Calculated properties

With DFT-PBEsol, we obtain for Ga3Mn2 (space group P-3m1) (-2.4% (0001) biaxial strain) a strain along the (0001) plane normal of 0.844 %. Calculations on CaYCuTeS2 (space group Cmcm) (at 600 K) with DFT-r2SCAN yield a median speed of the phonons responsible for heat conduction along the hardest heat-flow direction of 1.9 km s⁻¹ and a median lifetime of the phonons responsible for heat conduction along the hardest heat-flow direction of 8.2 ps. With DFT-r2SCAN, we obtain for Ca3Ni2Sn3 (space group Cmcm) a real permittivity ε′ at 633 nm of 0.21 and an Im(ε) at 633 nm of 15. Calculations on InBa (space group Pmma) with DFT-r2SCAN yield a worst-axis ρ0λ of 81.6 ×10⁻¹⁶ Ω m². Calculations on SiGe5 (space group P-4m2) with DFT-r2SCAN yield a lowest optical phonon frequency at Γ (imaginary shown as negative) of 60.84 cm^-1, a Tr(κL)/3 at room temperature of 41.93 W/mK, a 300 K lattice thermal conductivity (LTC) transverse to the c axis of 48.68 W/mK, a lattice thermal conductivity κL along c at room temperature of 28.42 W/mK and a directionally averaged lattice thermal conductivity at room temperature without isotope scattering of 47.20 W/mK. Calculations on TaBa2RbO5 (space group Immm) with DFT-PBEsol yield a ΔEf of -2.8 eV per atom. With r2SCAN+rVV10, we obtain for Ga2AgBr8 (space group C2/m) an electron effective mass of 43.00 m₀. With DFT-r2SCAN, we obtain for Cd2V2O7 (cadmium pyrovanadate) (space group P-1) an avg. Bader vol. (Cd) of 14.3 Å^3, an avg. Bader vol. (V) of 7.2 Å^3 and an avg. Bader vol. (O) of 14.0 Å^3. Calculations on hole transport in CuYCaSeS2 (space group Cmcm) with HSE06 + SOC yield a peak relaxation-time-normalized power factor at room temperature of 11 ×10¹⁰ W/(m K² s), a peak relaxation-time-normalized power factor at 600 K of 27 ×10¹⁰ W/(m K² s) and a peak relaxation-time-normalized power factor at 900 K of 40 ×10¹⁰ W/(m K² s). Calculations on Ni3Cs2S4 (space group P6_3/mmc) (temp. 300 K) with r2SCAN+rVV10 yield a median speed of the phonons responsible for heat conduction along the easiest heat-flow direction of 1.8 km s⁻¹ and a median lifetime of heat-carrying phonons along the direction of highest thermal conductivity of 11 ps. With r2SCAN + SOC, we obtain for hole transport in pyrargyrite silver thioantimonite (remark: The undoped crystal's own electrons and holes change the coefficient by 10 μV/K or more up to 10¹⁸ per cm³ at 900 K, and the second set's often at heavier doping and lower temperature too. Those values hang on the gap, and on giving electrons and holes the same relaxation time. r2SCAN usually makes a gap too narrow. HSE06 gives these bands a gap of 1.44 eV) a peak relaxation-time-normalized power factor at room temperature of 3.0 ×10¹⁰ W/(m K² s), a peak relaxation-time-normalized power factor at 600 K of 8.2 ×10¹⁰ W/(m K² s) and a peak relaxation-time-normalized power factor at 900 K of 15 ×10¹⁰ W/(m K² s). With DFT-HSE06, we obtain for FrMnCmSe3 (space group Cmcm) a theoretical min. direct gap of 2.96 eV and a theoretical Eg^SOC of 2.88 eV. With DFT-r2SCAN, we obtain for HfScNaO4 (space group Pmc2_1) a B0 of 127 GPa. Calculations on Ca2Mn7P4 (space group Pmn21) with DFT-r2SCAN yield an unscreened plasma frequency of 1.22 eV, a root mean square (RMS) electron velocity on the Fermi surface of 1.10 ×10⁵ m/s, a product of electrical resistivity ρ and carrier mean free path λ of 41.0 ×10⁻¹⁶ Ω m², a smallest intraband plasma frequency of 0.87 eV, a largest principal plasma frequency of 1.63 eV and a figure of merit ρλ along the optimal transport axis of 25.9 ×10⁻¹⁶ Ω m². Calculations on OsRaF6 (space group R-3m) with DFT-r2SCAN yield a 5d orbital population per Os atom (occupied states) of 5.4, a DOS-weighted average of E − E_VBM over occupied Os 5d states of -4.11 eV, a 2p orbital population per F atom (occupied states) of 5.6 and a DOS-weighted average of E − E_VBM over occupied F 2p states of -5.71 eV. Calculations on stannite HgCu2GeS4 (space group I-42m) with DFT-r2SCAN yield a copper phonon band centre of 112 cm^-1, a mercury phonon band centre of 57 cm^-1, a germanium phonon band centre of 200 cm^-1 and a sulfur phonon band centre of 264 cm^-1. Calculations on In6GeBr8 (space group R-3) with r2SCAN+rVV10 yield an EFG Vzz (In) of -3.59 ×10²¹ V/m², a (Vxx − Vyy)/Vzz at the In site of 0.56, an In quadrupolar coupling constant CQ (absolute value) of 66.9 MHz, a highest NQR transition frequency for In of 10.9 MHz, an EFG Vzz (Ge) of 0.84 ×10²¹ V/m² and a (Vxx − Vyy)/Vzz at the Ge site of 0.00. With DFT-r2SCAN, we obtain for Rb2H3PO8Se (space group Pc) a highest polar LO phonon frequency of 2778 cm^-1. Calculations on Zr2Pd2SnGe (space group Pm) with DFT-r2SCAN yield a theoretical Eg^dir (with SOC) of 0.59 eV. Calculations on perovskite potassium magnesium fluoride with BLYP yield a B0 of 65 GPa. Experiment gives it a bulk modulus of 75.1 GPa (adiabatic). With DFT-HSE06, we obtain for ReB2-type RuB2 (space group P63/mmc) (+2% uniaxial strain along [0001], other dimensions held) a lowest optical phonon frequency at Γ (imaginary shown as negative) of 177.1 cm^-1. Calculations on Sr2Cu(HSeO3)2(SeO3)2 (space group P-1) with r2SCAN+U yield an energy above hull (E_hull) of 0.0 meV per atom and a crystal density of 4.15 g/cm3. With r2SCAN+rVV10 with HSE06 band edges, we obtain for PtS2(0001) covered by CdZnTe2(112) [zincblende (110)] a valence-band offset (film minus the substrate) of 0.396 eV and a conduction-band offset (film minus the substrate) of 0.725 eV. Calculations on Sr3Ag4Ge2 (space group C2/m) with DFT-r2SCAN yield an orbital-resolved DOS at EF for Sr 4d (eV⁻¹ per Sr atom) of 0.38, an orbital-resolved DOS at EF for Ag 4d (eV⁻¹ per Ag atom) of 0.070, an orbital-resolved DOS at EF for Ge 4s (eV⁻¹ per Ge atom) of 0.022 and an orbital-resolved DOS at EF for Ge 4p (eV⁻¹ per Ge atom) of 1.06. With DFT-r2SCAN, we obtain for ordered AuGa1.5Al0.5 (space group P-4m2) a 5d orbital population per Au atom (occupied states) of 9.5, an EF-referenced center of mass of the occupied Au 5d partial DOS of -5.96 eV, a 4s orbital population per Ga atom (occupied states) of 1.2, an EF-referenced center of mass of the occupied Ga 4s partial DOS of -6.46 eV, a 4p orbital population per Ga atom (occupied states) of 2.1 and an EF-referenced center of mass of the occupied Ga 4p partial DOS of -3.89 eV. With r2SCAN with HSE06 band edges, we obtain for C_O in bodieite (Bi2SO10Te2) (8f (0.2, 0.39, 0.01)) (remark: further charges may be stable) a (3+/4+) thermodynamic transition level above the valence band edge of 2.01 eV, a (3+/4+) thermodynamic transition level below the conduction band edge of 2.93 eV, a (2+/3+) thermodynamic transition level above the valence band edge of 2.03 eV, a (2+/3+) thermodynamic transition level below the conduction band edge of 2.91 eV, a (2-/2+) thermodynamic transition level above the valence band edge of 2.81 eV and a (2-/2+) thermodynamic transition level below the conduction band edge of 2.13 eV. With r2SCAN+rVV10, we obtain for Mo(111) grown on SrUO4(01-12) a shortest distance across the interface of 1.96 angstrom and an interfacial dipole of -0.16 eV. With DFT-PBEsol, we obtain for ZrMg (space group P4/nmm) a volume per atom of 22 Å3/atom. Calculations on rhabdophane-type yttrium phosphate (temp. 300 K) with DFT-r2SCAN yield a cutoff frequency for 50% of the phonon heat transport in 100 nm grains of 77 cm^-1 and a cutoff frequency for 90% of the phonon heat transport in 100 nm grains of 242 cm^-1. With r2SCAN+rVV10, we obtain for TaCoTe2 (space group P3m1) a volume per atom of 24 Å3/atom. Experimentally, TaCoTe2 (P21/c) has a volume of 22.21 Å³/atom (298 K, diffraction). Calculations on CoRa2F6 (space group I4/mmm) with r2SCAN+U yield a net spin moment of 0.0 μB/atom. Calculations on interstitial S in DyPSe3S (space group P-1) with r2SCAN+rVV10 with HSE06 band edges yield a relaxation energy for electron capture in charge state +2 of 0.75 eV and a PL FWHM (300 K, electron capture, initial charge +2) of 0.47 eV.